{"compound": "BaZnOTe", "space_group": "P6_3mc", "method": "r2SCAN and r2SCAN+rVV10", "remark": "signs depend on the cell's orientation", "electrons' part of the Pockels coefficient (r33) [pm/V]": 1.11, "electrons' part of the Pockels coefficient (r51) [pm/V]": -0.09, "electrons' part of the Pockels coefficient (r13) [pm/V]": -0.07}
{"compound": "YAuGe", "space_group": "P63mc", "expt.": "Debye temperature 289 K (calorimetric, T^3 term of the low-temperature specific heat)", "method": "DFT-r2SCAN", "remark": "metallic, and in good metals electrons carry most of the heat", "bulk over shear modulus": 2.05, "longitudinal sound speed [km/s]": 4.18, "transverse sound speed [km/s]": 2.28, "mean sound speed [km/s]": 2.54, "Debye temperature [K]": 274, "minimum lattice thermal conductivity [W/(m K)]": 0.64}
{"compound": "BaAl2ZrO6", "space_group": "P-3m1", "method": "DFT-PBEsol", "mean electron mass [m_e]": 1.58}
{"compound": "Sc3Rh2PtGa3", "space_group": "P-62m", "method": "DFT-r2SCAN", "energy of formation [eV/atom]": -1.0}
{"compound": "Rb2CuHgBr6", "space_group": "P2_1/c", "method": "r2SCAN+U+rVV10", "electrons per atom (filled shells, Br 4p)": 5.6, "band centre from the valence band top (filled shells, Br 4p) [eV]": -1.75}
{"compound": "Ag4P2S7", "space_group": "C2/c", "system": "S-site N (N_S), site 4e at 0 -0.0 0.25", "method": "r2SCAN with HSE06 band edges", "unpaired electrons (charge 0)": 1, "unpaired electrons (charge -1)": 0.00}
{"compound": "KNOF2", "space_group": "Pnma", "system": "(100) surface, 13.8 Å film", "method": "DFT-HSE06", "computed smallest direct gap [eV]": 4.862}
{"compound": "ScTiCo4", "space_group": "F-43m", "method": "DFT-PBEsol", "lowest optical phonon at the zone centre (negative if imaginary) [cm⁻¹]": 107.0}
{"compound": "LaIrGe2", "space_group": "Cmcm", "system": "(131) surface", "method": "DFT-r2SCAN", "surface energy [J/m2]": 1.1}
{"compound": "Tl4MnBr6", "space_group": "P4/mnc", "method": "r2SCAN+U+rVV10", "energy above hull [meV/atom]": 2, "density [g/cm³]": 6.64, "formation energy with spin-orbit coupling [eV/atom]": -0.983}
{"compound": "LiBeSb", "space_group": "R3m", "system": "(0001) surface", "method": "r2SCAN+rVV10", "surface energy [J/m2]": 0.7}
{"compound": "Mn2Pd7Sn3", "space_group": "I4/mmm", "system": "(116) surface", "method": "DFT-r2SCAN", "surface energy [J/m2]": 1.1}
{"compound": "HfZrPt6", "space_group": "P63/mmc", "method": "DFT-r2SCAN", "volume [Å³/atom]": 16}
{"compound": "SnSe5", "space_group": "C2/m", "system": "holes", "method": "HSE06 with spin–orbit coupling", "highest power factor over relaxation time (300 K) [×10¹⁰ W/(m K² s)]": 16, "highest power factor over relaxation time (600 K) [×10¹⁰ W/(m K² s)]": 38, "highest power factor over relaxation time (900 K) [×10¹⁰ W/(m K² s)]": 60}
{"compound": "Na2PtSe2", "space_group": "Cmc2_1", "method": "DFT-r2SCAN", "static permittivity": 12}
{"compound": "LaZrIr", "space_group": "P4/nmm", "method": "DFT-r2SCAN", "mean Bader basin volume (La) [Å³]": 25.5, "mean Bader basin volume (Zr) [Å³]": 15.3, "mean Bader basin volume (Ir) [Å³]": 33.8}
{"compound": "MgPd2Au5", "space_group": "Pbam", "method": "DFT-r2SCAN", "interband ε2 (3 eV)": 9.8, "interband ε2 (5 eV)": 4.8}
{"compound": "Cu15Al4Ge", "space_group": "P4/mmm", "method": "DFT-r2SCAN", "width of hyperbolic range [eV]": 0.00, "mean interband ε2 from 800 to 2500 nm": 16}
{"compound": "Y5RhAu2", "space_group": "Pbam", "method": "DFT-r2SCAN", "interband ε2 (0.5 eV)": 78, "interband ε2 (0.75 eV)": 46, "interband ε2 (1 eV)": 32, "interband ε2 (1.25 eV)": 22, "interband ε2 (1.5 eV)": 21, "interband ε2 (2 eV)": 14}
{"compound": "PbPuTiO6", "space_group": "P-31c", "method": "DFT-r2SCAN", "nearest neighbours (Ti–O) [Å]": 1.97, "nearest neighbours (Pu–O) [Å]": 2.06, "nearest neighbours (Pb–O) [Å]": 2.56}
{"compound": "Ca2NiAg", "space_group": "Amm2", "method": "DFT-r2SCAN", "energy of formation [eV/atom]": -0.1}
{"compound": "CaFe2O4 (calcium ferrite)", "space_group": "Cmcm", "method": "r2SCAN+U", "distance to the next valence band of its spin [eV]": 0.00}
{"compound": "6H-Ba3GdRu2O9", "method": "DFT-r2SCAN", "mean Bader basin volume (Ba) [Å³]": 23.1, "mean Bader basin volume (Gd) [Å³]": 13.7, "mean Bader basin volume (Ru) [Å³]": 9.9, "mean Bader basin volume (O) [Å³]": 13.3}
{"compound": "Ca2Ga2SiO6(OH)2", "space_group": "I-42m", "method": "DFT-r2SCAN", "energy above hull [meV/atom]": 0.0, "cohesive energy [eV/atom]": 5.28, "density [g/cm³]": 3.53}
{"compound": "SrAu2F8", "space_group": "I422", "system": "holes", "method": "HSE06 with spin–orbit coupling", "remark": "The holes are so heavy that they may hop rather than move in bands, which the calculation assumes", "Seebeck coefficient at 900 K (doping 1e+18 per cm³) [μV/K]": 870, "Seebeck coefficient at 900 K (doping 1e+19 per cm³) [μV/K]": 671, "Seebeck coefficient at 900 K (doping 1e+20 per cm³) [μV/K]": 473, "Seebeck coefficient at 900 K (doping 1e+21 per cm³) [μV/K]": 272}
{"compound": "NbMo2Pt2Si6", "space_group": "Cm", "method": "DFT-PBEsol", "volume [Å³/atom]": 14}
{"compound": "Zr4MnNiAs2", "space_group": "Pm", "method": "DFT-r2SCAN", "resistivity times mean free path along worst axis [×10⁻¹⁶ Ω m²]": 84.4}
{"compound": "Cs2ZnNp2S6", "space_group": "C2/m", "method": "r2SCAN+rVV10", "electron mass (along b) [m_e]": 3.9, "electron mass (along a) [m_e]": 11}
{"compound": "Sr4Bi2Se", "space_group": "Pbam", "method": "DFT-r2SCAN", "energy of formation [eV/atom]": -1.4}
{"compound": "Sr2YPd9", "space_group": "R-3m", "method": "DFT-r2SCAN", "colour CIELAB (L*)": 80, "colour CIELAB (a*)": 0.00, "colour CIELAB (b*)": 4, "colour CIELAB (C*)": 4}
{"compound": "Ba3Bi0.75Sb0.25N", "space_group": "P6_3/mmc", "system": "random solid solution", "method": "r2SCAN+rVV10", "volume [Å³/atom]": 33}
{"compound": "LaCu2Al10", "space_group": "Fmmm", "method": "DFT-r2SCAN", "electrons per atom (filled shells, La 5d)": 2.5, "band centre from the Fermi level (filled shells, La 5d) [eV]": -2.78, "electrons per atom (filled shells, La 4f)": 0.2, "band centre from the Fermi level (filled shells, La 4f) [eV]": -1.15, "electrons per atom (filled shells, Cu 3d)": 9.7, "band centre from the Fermi level (filled shells, Cu 3d) [eV]": -4.16}